Laboratory data

K2NaScF6 (Fm-3m, Z = 4, diffraction) was studied experimentally, and its unit cell volume equals 608 Å³.